ordered Sc$_{0.5}$In$_{0.5}$N (P4/mmm)
functional: PET-OMat-S (machine-learned potential)
bulk modulus K: 177 GPa

KI (Fm-3m)
functional: r2SCAN+U
density: 3.09 g cm⁻³
observed: density 3.13 g/cm³ (cubic, specific gravity)

Ca-Cu-Sn compound CaCu$_2$Sn (R$\bar{3}$m)
functional: r2SCAN meta-GGA
magnetic moment per atom: 0.0 μB/atom

ordered Mg$_{0.25}$Zn$_{0.75}$O (Cm), +3% (001) biaxial strain
functional: CHGNet 0.3.0+D3(BJ) (machine-learned potential)
E(ε) − E(0): 8.917 meV per atom
mean in-plane stress σ$_∥$ (positive = tensile): 3.992 GPa

AuAlGeTe3 (R3m)
functional: r2SCAN+rVV10
minimum optical vibrational frequency: -25 1/cm
frequency of the highest optical mode at the Γ point (LO–TO splitting included): 379 1/cm

VGeSi (I4mm), on the lattice of WGeSi
functional: DFT (PBEsol)
mean NN distance: 2.607 Å
average of the 10 shortest interatomic distances from the V site: 2.654 Å

Fe$_2$PCl (P4mm), free-standing 2D crystal, 3-layer-thick film
functional: rev-vdW-DF2
remark: doubtful
cleavage energy: 0.5 J/m^2

ordered Zr$_{0.25}$Ti$_{0.75}$O$_2$ (C222)
functional: HSE06 hybrid DFT
calculated E$_g$: 3.7 eV

Ta-Rh-Co-Al compound TaRhCoAl (P4mm)
functional: r2SCAN meta-GGA
volume: 14 Å^3/atom

wolframite-type GaTaO$_4$ (P2/c)
functional: r2SCAN+rVV10
volume: 11 Å^3/atom

Ti-Os compound TiOs (Pm$\bar{3}$m), at the lattice parameters of HfOs
functional: DFT (PBEsol)
bulk modulus K: 125 GPa

BeSO4 (I-4)
functional: PBE0@PBE
calculated E$_g$: 9.8 eV

GaGeTe$_3$ (R$\bar{3}$)
functional: HSE06 hybrid DFT
calculated minimum direct energy gap: 0.80 eV

rubidium barium chromium oxide (Rb$_2$BaCr$_2$O$_8$) (R$\bar{3}$m)
functional: r2SCAN+rVV10
bulk modulus K: 46 GPa

Heusler TiCu$_2$In
functional: DFT-LDA
single-crystal elastic constant C44: 97.71 GPa
Poisson's ratio (Voigt–Reuss–Hill average): 0.336
longitudinal sound velocity v$_l$ (polycrystalline): 5.150 km s⁻¹
transverse elastic wave velocity in the polycrystal: 2.562 km s⁻¹
θ$_D$ from elastic constants: 354.2 K

NaCl-type LiI, -1.5% (001) biaxial strain
functional: GW (G0W0 from PBE)
calculated E$_g$: 5.8 eV
observed: unstrained LiI (NaCl structure, Fm-3m): band gap 6.1 eV

Cd3SnS4 (P4/mmm)
functional: PET-OMAD-S (machine-learned potential)
modulus of rigidity (Hill average): 31.38 GPa
Hill-averaged Young's modulus: 82.18 GPa
single-crystal elastic constant C11: 108.4 GPa
single-crystal elastic constant C12: 60.21 GPa
single-crystal elastic constant C13: 43.44 GPa
single-crystal elastic constant C33: 135.7 GPa

cesium tantalum oxide (CsTaO$_3$) (R3m)
functional: r2SCAN meta-GGA
calculated E$_g$: 3.7 eV

TaTiCN (P4/mmm), V$_{\mathrm{Ta}}$[0], 32 atoms per supercell, pure elements as reference
functional: AM05
remark: doubtful: it includes the strain energy of another functional's geometry
ΔE$_f$: 3.3 eV

MgZnAl (Amm2)
functional: r2SCAN meta-GGA
α$_{sol}$ (flat surface): 18 %
plasmonic FOM (−Re ε/Im ε) at 300 nm: 2.80
R(300 nm): 83 %
T$_{vis}$ (daylight, 10 nm thick film): 11 %
difference in %R between polarizations (λ = 300 nm): 3 points
intermediate principal plasma energy normalized to the largest: 1

manganese chromium iodide (MnCrI$_4$) (P2$_1$2$_1$2)
functional: r2SCAN+U+rVV10
magnetic moment per atom: 0.0 μB/atom

niobium phosphide (NbP$_2$) (P6/mmm)
functional: r2SCAN meta-GGA
(ρλ)_ab: 6.460 10⁻¹⁶ Ω m²
ρλ figure of merit for c-axis transport: 5.049 10⁻¹⁶ Ω m²

lithium calcium aluminum fluoride (LiCaAlF$_6$) (P$\bar{3}$1c)
functional: a fit to the RPA's screening (on r2SCAN's bands)
screening parameter μ: 1.48 Å⁻¹

lithium gadolinium gold phosphide (LiGdAu$_2$P$_2$) (P$\bar{3}$m1)
functional: r2SCAN meta-GGA
density: 9.30 g cm⁻³
E$_{coh}$: 4.02 eV atom⁻¹
DOS at E$_F$: 0.07 per eV per atom

vanadium oxide (V$_2$O$_5$) (P$\bar{4}$m2), NSP calculation
functional: r2SCAN meta-GGA
volume: 13 Å^3/atom
observed: V2O5 (Pmmn): volume 12.91 Å³/atom (diffraction)

ordered Zr$_{0.5}$Ti$_{0.5}$Si (Pmc2$_1$)
functional: r2SCAN meta-GGA
volume: 16 Å^3/atom

K3AuTe2 (No. 167)
functional: r2SCAN+rVV10
formation enthalpy: -1.0 eV atom⁻¹

manganese zirconium nitride (Mn$_2$Zr$_5$N$_8$) (I4/mmm)
functional: r2SCAN meta-GGA
formation enthalpy: -1.4 eV atom⁻¹

Fe-Ni-Zn compound Fe$_3$Ni$_5$Zn$_2$ (P4/mmm)
functional: MACE-MPA-0 (machine-learned potential)
lowest optical phonon frequency at Γ (imaginary shown as negative): 65.03 1/cm

LiBaSb (F-43m)
functional: r2SCAN meta-GGA
density: 3.81 g cm⁻³
formation energy with respect to competing phases: 205 meV per atom
E$_{coh}$: 3.00 eV atom⁻¹

rhombohedral BaTiO3 (R3m)
functional: DFT (PBEsol)
remark: doubtful
harmonic average of the effective mass of holes over crystal directions: 1.194 mₑ

wolframite-type InTaO$_4$
functional: r2SCAN meta-GGA
maximum directional lattice thermal conductivity at room temperature from the Boltzmann transport equation with r2SCAN: 16.03 W m⁻¹ K⁻¹
phonon mean free path at which the normalized cumulative κ$_L$ reaches 0.5 (BTE with r2SCAN, T = 300 K): 48.8 nm
direction-averaged phonon thermal conductivity of the isotopically pure crystal at room temperature from the Boltzmann transport equation with r2SCAN: 12.75 W m⁻¹ K⁻¹
relative weight of four-phonon processes in the scattering of heat-conducting phonons at room temperature (r2SCAN Boltzmann transport): 4 %